Calculated properties

According to HSE06, silicon yttrium oxynitride glass (Si0.57Y0.43O1.107N0.452) (remark: a learned potential made the glass) has a theoretical band gap including tail states of 4.519 eV.
According to r²SCAN+rVV10 with HSE06 band edges, Fm-3m LiCl (100) grown on Cmc21 Si2N2O (110) has a VBO (LiCl relative to Si2N2O) of -0.932 eV and a CBO (LiCl relative to Si2N2O) of 0.310 eV.
At the PBEsol level, a (001)-oriented surface of CrSc2C2 (space group C2/m, no. 12) (11.0-Å-thick slab) shows a workfunction of 3.38 eV.
At the r²SCAN level, the (10-10) surface of Sc3AsP2 (space group P-3m1) (ending in Sc (out of ScP) over P (out of ScP) and ScAs) shows an average surface stress (fxx + fyy)/2 (positive in tension) of -0.2 N/m.
According to r²SCAN, ZnNiTi4 (space group P4/mmm, no. 123) has a wavelength of the reflectance dip of 420 nm and a R at the reflectance dip of 44 %.
According to r²SCAN, Ga2Rh5As (space group Pbam, no. 55) has an atomic volume of 13.9 Å3/atom.
According to HSE06, PbRh4La4Si3 (space group I4mm, no. 107) has a lowest optical-branch frequency at the BZ center (negative for an imaginary mode) of 75.86 cm⁻¹.
At the r²SCAN level, Gd3OsO7 (space group Amm2) shows a vibrational Helmholtz free energy at 50 K of 58 meV atom⁻¹, a vibrational Helmholtz free energy at 100 K of 56 meV atom⁻¹, a vibrational Helmholtz free energy at 200 K of 44 meV atom⁻¹, a vibrational Helmholtz free energy at 298 K of 24 meV atom⁻¹, a vibrational Helmholtz free energy at 600 K of -76 meV atom⁻¹ and a vibrational Helmholtz free energy at 1000 K of -264 meV atom⁻¹.
According to PET-MAD-S 1.6 (machine-learned potential), Cu2TaScCa (space group I-4m2, no. 119) (remark: doubtful: it relaxed to a cell whose proportions differ from the given one's by over 8%) has an atomic volume of 20.0 Å3/atom.
At the HSEsol level, Ni2Co2Fe (space group R3m, no. 160) (-1.5% equibiaxial strain in (0001)) (remark: doubtful: the run may have ended in a false, metastable or unconverged electronic or spin state) shows a near-Fermi-level density of states (DOS, window half-width ≈ 0.2 eV) of 0.439 states/eV per atom, a near-EF spin polarization of -55.08 % and a largest single-site spin moment (m_max) of 3.034 Bohr magnetons.
According to r²SCAN, MoNbZrN3 (space group P-3m1, no. 164) has an enthalpy of formation of -1.11 eV/atom.
At the TPSS level, Fr2ScAgCl6 (space group Fm-3m) shows a reciprocal of the direction-averaged inverse hole effective mass of 0.983 m_0.
At the PBEsol level, the (010) surface of SrMg2O3 (space group Immm) (8.3 Å film) shows a surface IP of 4.50 eV.
According to r²SCAN, ZnAuSc3 (space group Cmcm, no. 63) has a nearest-neighbour bond length d(Sc–Zn) of 2.86 Å and a nearest-neighbour bond length d(Sc–Au) of 2.90 Å.
According to PBEsol + spin-orbit coupling, PtSbSe (space group P213, no. 198) has a superconducting gap Δ of 0.11 meV, a London length λL of 73 nm, a coherence length of 550 nm, a Sommerfeld constant γ including the electron-phonon factor (1 + λ) of 4.8 mJ/(K² mol of formula units), a spin-summed Fermi-level DOS of 0.45 per eV per atom and an unscreened plasma energy ħω_pl of 3.3 eV.
According to r²SCAN, Sn(SO3)2 (space group P21/c) has a nearest-neighbour bond length d(S–O) of 1.53 Å and a nearest-neighbour bond length d(Sn–O) of 2.05 Å.
At the r²SCAN level, Ba3TiMoO8 (space group R3m) shows a max. electronic part of the linear EO coefficient r of 0.63 pm/V.
At the r²SCAN level, MgCu2O4 (space group I41/amd, no. 141) (temp. 600 K) shows an a-axis lattice thermal conductivity of a single 100 nm grain of 14 W/(m K), an intragranular κ_lat along the b axis (grain size 100 nm) of 14 W/(m K) and a grain-interior phonon thermal conductivity parallel to c at 100 nm grain size of 1.9 W/(m K).
According to HSE06, FeBiSr2O6 (space group P21/c, no. 14) has a maximum absolute site-projected moment within Fe spheres of 4.00 Bohr magnetons.
According to r²SCAN, RhPdBi (space group P4/nmm) has a ρ of 12.31 g/cm3, a mean NN distance of 2.733 Å, a length of lattice vector a of 4.143 Å, a unit-cell parameter c of 6.575 Å and a ⟨dNN⟩ (Bi site, 5-fold coordination) of 2.729 Å.
According to r²SCAN, YNiPb (space group Pnma) has a bandgap calculated with spin–orbit coupling (SOC) of 0.00 eV.
At the r²SCAN with HSE06 band edges level, an O-site vacancy in Hf2Y2O5Se2 (space group I4/mmm, no. 139) (on the 8g position, fractional coordinates 0, 0.5, 0.1) (remark: further charges may be stable) shows an E_ZPL (electron capture, initial charge +1) of 1.72 eV, a reorganization energy for electron capture by the q = +1 defect of 0.69 eV, an average vibrational quantum for electron capture by a centre of charge +1 of 45 meV, a Huang–Rhys factor (lower bound) for electron capture in the +1 charge state of 15.4, a classical activation energy for non-radiative electron capture by a centre of charge +1 of 0.38 eV and a luminescence peak if a centre of charge +1 captures an electron radiatively of 1.02 eV.
At the r²SCAN level, AgScPaS4 (space group Imma) shows an E_hull of 37 meV atom⁻¹, an E_coh per atom of 5.22 eV/atom, a ρ of 5.04 g/cm3 and a spin-orbit-corrected formation energy per atom of -1.629 eV/atom.
At the r²SCAN+U level, VY2O5 (space group C2/c, no. 15) shows a root-mean-square displacement of Y along one axis at 298 K of 0.076 Å, a root-mean-square displacement of V along one axis at 298 K of 0.075 Å and a root-mean-square displacement of O along one axis at 298 K of 0.096 Å.
At the r²SCAN+rVV10 level, NpNaRbCl5 (space group C2/c, no. 15) shows a Np-projected spin moment magnitude from a calculation with spin-orbit coupling of 3.55 Bohr magnetons and a net spin magnetisation including spin-orbit coupling of 3.88 μB per formula unit.
According to r²SCAN, PdAg5 (space group Immm) has an ε2^inter(3 eV) of 5.7 and an ε2^inter(5 eV) of 3.2.
According to r²SCAN, Al3Ti (space group I4/mmm, no. 139) has an ε2^inter(3 eV) of 19 and an ε2^inter(5 eV) of 19.
According to DD-r²SCANH, a Ca-for-Cu substitution (site 1 of 5) in WCu2O4 (space group P-1, no. 2) (1-in-8 replacement) (remark: doubtful) has a theoretical max. energy gap near EF of 1.155 eV. When undoped WCu2O4 (P1) is measured, the band gap is 1.97 eV (powder, diffuse reflectance).
According to r²SCAN+rVV10, Bi2SrO4 (space group C2/m, no. 12) has an rms displacement of Sr along the a axis at 298 K of 0.107 Å, an rms displacement of Sr along the b axis at 298 K of 0.092 Å, an rms displacement of Sr along c at 298 K of 0.110 Å, an rms displacement of Bi along the a axis at 298 K of 0.101 Å, an rms displacement of Bi along the b axis at 298 K of 0.087 Å and an rms displacement of Bi along c at 298 K of 0.108 Å.
According to r²SCAN, CuO (space group P42/mmc) (at 600 K) has a 3rd-order/2nd-order force ratio in percent for thermal displacements with classical statistics of 25, a four-phonon share of heat-carrying phonon scattering in per cent of 21 and a wave-like tunneling share of κL in percent of 2.
According to r²SCAN, the (101) surface of LaAlO (space group P4/nmm) has a workfunction of 2.26 eV.
At the r²SCAN+U level, MnNaRb2F6 (space group I4/mmm, no. 139) shows an enthalpy of formation of -3.02 eV/atom.